Computed values

Formula	Symmetry	System	Functional	Theoretical bandgap [eV]	measured
In2Al3P2As3	No. 160	under 4 GPa pressure	PBEsol+D3	0.68	-
μ-Ta7Fe6	-	-	DFT-PBE	0.00	-
calcium aluminum oxide (CaAl2O4)	No. 11	-	DFT-HSE06	6.92	-
LaYO3	P3m1	-2.4% biaxial strain in the (11-20) plane	B3LYP	5.88	-
ZrTiN2	P-6m2	-	DFT (LDA)	0.00	-
lithium magnesium fluoride (LiMgF3)	No. 33	-	DFT-r2SCAN	8.55	-
tungsten silicide (WSi2)	No. 225	-	TPSS	0.00	WSi2 (hexagonal, P6222): band gap = 0.4 eV (film, resistivity vs temperature)
ZrCl4	P2/c	-	DFT-HSE06	4.93	-
Cd2B2O5	No. 2	-	DFT-HSE06	4.41	-
V(PO4)(OH)	No. 15	-	DFT-r2SCAN	0.71	-
CsCl-type LaHg	-	-	r2SCAN+rVV10	0.00	-
uranium rhodium antimonide (U4Rh7Sb6)	No. 229	-	DFT-PBE	0.00	-
yttrium aluminum nitride (YAlN2)	No. 156	-	GW (G0W0@PBEsol)	2.71	-
fluorite-type HgF2	-	in the CdF2 lattice	GW (G0W0@PBE)	2.83	-
CuScTe2	I-42d	-	r2SCAN+D4	1.17	-
indium gallium telluride (InGaTe5)	No. 82	(100) surface, 15.9 Å slab	HSE06@PBE	1.54	-
h-MgO	-	-0.8% biaxial strain parallel to (11-20)	HSE06@PBE	4.92	unstrained MgO (Fm-3m): band gap = 7.77 eV (reflectance)
CsSn	Cmcm	-	DFT-HSE06	0.00	-
BaCaTi2O6	I-42m	-	HSE03	3.28	-
Si3B3N7	R3	-	DFT-r2SCAN	3.39	-
Cd	No. 225	-	WC	0.00	Cd (phase not stated): band gap = 0 eV (metallic, no gap)
SiS2OF6	No. 1	-	r2SCAN+D4	3.40	-
TiSiC2	P-4m2	-	DFT-PBEsol	0.36	-
copper scandium selenide (CuScSe2)	No. 12	-	DFT-HSE06	1.53	-
iron aluminum oxide (Fe3AlO6)	No. 155	-	r2SCAN+U	2.36	-
beryllium rhenium nitride (Be2ReN3)	No. 194	-	DFT-HSE06	1.16	-
antifluorite Li2Se	Fm-3m	-	PBE+D3(BJ)	3.40	-
Al3P2As	No. 156	-	DFT (LDA)	1.21	-
strontium copper iodide (Sr2Cu2I)	No. 187	-	DFT-r2SCAN	0.00	-
LuOCl	No. 166	-	G0W0 with spin-orbit coupling	6.90	-
calcium yttrium silver sulfide (CaYAgS3)	No. 160	-	DFT-r2SCAN	1.05	-
silver gold fluoride (AgAuF6)	No. 206	-	DFT-HSE06	1.90	-